Computed values

At the r2SCAN meta-GGA level, RhSrGeSi$_{2}$ (I4mm, no. 107) shows a ρλ along the worst axis of 19.7 ×10⁻¹⁶ Ω m². According to DFT (PBEsol), a substitutional Hg impurity at the Cd site (3-fold site) in Cd$_{4}$NaAs$_{3}$ (R-3m, no. 166) (1/16 substitution) has a ΔE$_{sub}$ of 0.25 eV. According to r2SCAN+SOC, a neutral Ta vacancy (next to 1 Ti and 7 W) in TiTa6W5 (Immm) (24-atom cell, from the pure elements) has an energy of formation of 4.80 eV. At the HSE06 hybrid DFT level, Eu$_{2}$O$_{2}$Br (C2/m, no. 12) shows a computed direct gap E$_{g}$^dir of 0.23 eV. At the r2SCAN with HSE06 band edges level, F on Se's site in Zn4Se3S (R3m) (site 3a at 0 0 0.81) shows a transition level ε(+/-) measured from the VBM of 1.90 eV and a transition level ε(+/-) measured down from the CBM of 0.57 eV. At the r2SCAN meta-GGA level, Zn$_{6}$Mg$_{6}$Ca (P6/mmm, no. 191) shows an E$_{f}$ of -0.14 eV atom⁻¹. According to r2SCAN meta-GGA, KBPO$_{4}$F (Cc, no. 9) (at T = 300 K) has a percentage ratio of third-order to harmonic forces under classical thermal sampling of 13, a percent of heat-carrying phonon scattering due to four-phonon processes of 16 and a percentage of lattice thermal conductivity from wave-like tunnelling of 10. At the GW (G0W0@r2SCAN) level, Ho$_{2}$O$_{2}$CN$_{2}$ (P-3m1, no. 164) (remark: 4f levels left out) shows a computed direct gap E$_{g}$^dir of 5.99 eV, a quasiparticle weight at the valence band maximum of 0.79 and a quasiparticle weight at the conduction band minimum of 0.86. At the AM05 level, CuNa$_{2}$As (Cmcm, no. 63) (uniaxial strain ∥ [001]: +1%) shows a computed smallest direct gap of 0.627 eV. According to HSE06 hybrid DFT, BiEu$_{2}$Ba$_{2}$SbO (I4mm, no. 107) has a computed direct gap E$_{g}$^dir of 0.30 eV. According to r2SCAN meta-GGA, AlRhLu (Pnma, no. 62) has a density of states at the Fermi energy of 0.49 per eV per atom. According to DFT (PBEsol), WRh (Pmma) (remark: without LO-TO splitting) has a highest phonon wavenumber at q = 0 (without LO–TO splitting) of 224 cm⁻¹. At the r2SCAN meta-GGA level, GaTa$_{4}$GeC$_{2}$ (P-6m2, no. 187) shows a spectral reflectance R(λ) at 450 nm of 44 %, a spectral reflectance R(λ) at 550 nm of 47 %, a spectral reflectance R(λ) at 633 nm of 52 % and a spectral reflectance R(λ) at 650 nm of 52 %. At the r2SCAN meta-GGA level, MoMg$_{3}$O$_{6}$ (R3, no. 146) shows an electron polaron coupling constant α of 3.94, a conduction-band polaron binding energy of 340 meV, a dimensionless Fröhlich hole–phonon coupling constant of 4.00, a h⁺ polaron binding energy of 345 meV and a mean energy of the longitudinal polar phonons of 82 meV. At the r2SCAN meta-GGA level, Ti5Fe4Ir (P4/mmm) shows a bulk elastic modulus of 89 GPa. At the PET-OMat-S+D3(BJ) (machine-learned potential) level, a two-dimensional crystal of scandium thiophosphate (ScPS$_{4}$) (P-1, no. 2) (layer count 1) shows an energy of cleavage of 0.31 J m-2. According to r2SCAN+rVV10 with HSE06 band edges, Cl on S's site in Bi2AsS2 (C2/m) (site 4i at 0.47 0 0.76, in the growth that favours it most) has a midgap formation energy of 0.22 eV. According to r2SCAN meta-GGA, AuRhBa$_{2}$ (Amm2, no. 38) has an electronic density of states N(E$_{F}$) with SO coupling of 0.21 per eV per atom. At the r2SCAN+rVV10 level, Bi$_{2}$DyK$_{3}$Se$_{6}$ (C2/m, no. 12) shows an average Bader volume of K of 21.4 Å^3, an average Bader volume of Dy of 16.8 Å^3, an average Bader volume of Bi of 23.7 Å^3 and an average Bader volume of Se of 37.5 Å^3. According to r2SCAN meta-GGA, Al$_{4}$Zn$_{3}$MgCa$_{2}$ (P-4m2, no. 115) has a minimum Zn–Al interatomic distance of 2.51 Å, a minimum Mg–Al interatomic distance of 2.73 Å and a minimum Ca–Zn interatomic distance of 3.16 Å. According to BEEF-vdW, Al$_{2}$Pt$_{6}$Ni$_{3}$Ir (P3m1, no. 156) has a cell volume per atom of 14.6 Å³/atom. According to r2SCAN+D3, A-type Pr2O3 (P-3m1) has a unit cell dimension a of 3.888 Å and a c-axis length of 6.050 Å. In experiments on it, a = 3.85, c = 6 Å (powder X-ray diffraction). According to r2SCAN shifted to the HSE06 gap, CrAlIn$_{2}$S$_{6}$ (C2/c, no. 15) has a long-wavelength refractive index of 2.60, an optical permittivity ε$_{opt}$ of 6.76, a refractive index at 589 nm of 2.84, a zero-frequency electronic birefringence Δn(0) of 0.097, a Δn(589 nm) of 0.105 and a threshold energy for direct absorption of 1 per micrometer of 2.54 eV. According to r2SCAN meta-GGA, PdIr$_{3}$Y$_{2}$Si$_{4}$ (P-4m2, no. 115) has a real part of the relative permittivity at 633 nm of -6.6 and an imaginary part of the dielectric function at 633 nm of 14. According to r2SCAN meta-GGA, Ba5AgSi2 (I4/mcm) has a ρλ along the worst axis of 47.8 ×10⁻¹⁶ Ω m² and a spin polarisation of the current of -2 %. According to HSE06 hybrid DFT, Zn$_{2}$NaK$_{3}$F$_{9}$ (P-3m1, no. 164) has a computed energy gap for one spin direction of 8.08 eV. At the r2SCAN+SOC level, S substituting for As (site 3 of 4) in InAl2As2Sb (P3m1) (1 in 12) (remark: doubtful: it includes the strain energy of another functional's geometry) shows a ΔE$_{sub}$ of 0.44 eV. At the r2SCAN+rVV10 level, Y8AuTe4Se3 (R-3m) shows a volume-specific absorption cross-section σ$_{abs}$/V of a small sphere in H₂O (400–700 nm) of 23 μm²/μm³ and a volume-specific absorption cross-section σ$_{abs}$/V of a small sphere in H₂O (700–1350 nm) of 12 μm²/μm³. At the r2SCAN with HSE06 band edges level, a N interstitial in magnesium tin nitride (MgSnN$_{2}$) (I-42d, no. 122) (in equilibrium with the host's decomposition products) shows a defect formation energy of the +3 charge state for E$_{F}$ at the valence band edge of 1.75 eV, a defect formation energy of the +2 charge state for E$_{F}$ at the valence band edge of 1.41 eV, a defect formation energy of the +1 charge state for E$_{F}$ at the valence band edge of 1.99 eV, a defect formation energy of the 0 charge state for E$_{F}$ at the valence band edge of 3.82 eV and a defect formation energy of the -1 charge state for E$_{F}$ at the valence band edge of 6.48 eV. At the r2SCAN+rVV10 level, Tm$_{2}$PmLi$_{3}$Te$_{6}$ (C2/m, no. 12) shows an electron mass parallel to the a-axis of 0.36 m_0, an effective mass of electrons along the crystallographic b axis of 0.37 m_0 and an effective electron mass along c* of 0.49 m_0. At the PBE0 level, C$_{3}$H$_{20}$N$_{4}$S$_{10}$ (Fmm2, no. 42) (external pressure of 1.5 GPa) shows a computed smallest direct gap of 3.233 eV. At the HSE06 hybrid DFT level, a (101) film of Mg4GaSn (about 11 Å thick ({111} on the underlying cubic axes), with Li for the outermost Mg) (remark: doubtful) shows a N(E) within ~0.2 eV of E$_{F}$ of 0.419 states/eV per atom.